DFT results

Formula, Space group, Method, Remark, Result, measured
D0a NbNi₃, -, r2SCAN, "metallic, and in good metals electrons carry most of the heat", electronic thermal conductivity by Wiedemann Franz at 300 K 30 W/(m K); bulk over shear modulus 2.75; longitudinal sound speed 6.08 km/s; transverse sound speed 3.01 km/s; mean sound speed 3.38 km/s; Debye temperature 439 K; minimum lattice thermal conductivity 1.3 W/(m K), -
Sc₂RhZn₃, R3̄m, r2SCAN, "metallic, and in good metals electrons carry most of the heat", electronic thermal conductivity by Wiedemann Franz at 300 K 19 W/(m K); bulk over shear modulus 2.18; longitudinal sound speed 5.31 km/s; transverse sound speed 2.83 km/s; mean sound speed 3.17 km/s; Debye temperature 372 K; minimum lattice thermal conductivity 0.95 W/(m K), -
PdTeSe, Pmn2₁, r2SCAN, "metallic, and in good metals electrons carry most of the heat", electronic thermal conductivity by Wiedemann Franz at 300 K 13 W/(m K); bulk over shear modulus 5.01; longitudinal sound speed 3.61 km/s; transverse sound speed 1.43 km/s; mean sound speed 1.62 km/s; Debye temperature 169 K; minimum lattice thermal conductivity 0.44 W/(m K), "PdTeSe (alloy, CdI2-type 1T, Se/Te disordered, P-3m1): Debye temperature 213 K (calorimetric, specific heat)"
B2 NdTl, -, r2SCAN, "metallic, and in good metals electrons carry most of the heat", electronic thermal conductivity by Wiedemann Franz at 300 K 20 W/(m K); bulk over shear modulus 3.09; longitudinal sound speed 2.90 km/s; transverse sound speed 1.38 km/s; mean sound speed 1.55 km/s; Debye temperature 150 K; minimum lattice thermal conductivity 0.33 W/(m K), -
YMg₂ Laves phase, -, r2SCAN, "metallic, and in good metals electrons carry most of the heat", electronic thermal conductivity by Wiedemann Franz at 300 K 18 W/(m K); bulk over shear modulus 1.64; longitudinal sound speed 5.27 km/s; transverse sound speed 3.06 km/s; mean sound speed 3.39 km/s; Debye temperature 341 K; minimum lattice thermal conductivity 0.72 W/(m K), -
orthorhombic Fe3B, Pnma, r2SCAN, "metallic, and in good metals electrons carry most of the heat", electronic thermal conductivity by Wiedemann Franz at 300 K (PBEsol) 7.5 W/(m K); bulk over shear modulus 2.00; longitudinal sound speed 6.91 km/s; transverse sound speed 3.79 km/s; mean sound speed 4.22 km/s; Debye temperature 585 K; minimum lattice thermal conductivity 1.7 W/(m K), -
CaPt₄Ag, F4̄3m, r2SCAN, "metallic, and in good metals electrons carry most of the heat", electronic thermal conductivity by Wiedemann Franz at 300 K 29 W/(m K); bulk over shear modulus 2.38; longitudinal sound speed 4.23 km/s; transverse sound speed 2.20 km/s; mean sound speed 2.46 km/s; Debye temperature 280 K; minimum lattice thermal conductivity 0.70 W/(m K), -
Sr2AlSi3, Imm2, r2SCAN, "metallic, and in good metals electrons carry most of the heat", electronic thermal conductivity by Wiedemann Franz at 300 K 19 W/(m K); bulk over shear modulus 1.39; longitudinal sound speed 5.65 km/s; transverse sound speed 3.42 km/s; mean sound speed 3.78 km/s; Debye temperature 393 K; minimum lattice thermal conductivity 0.85 W/(m K), -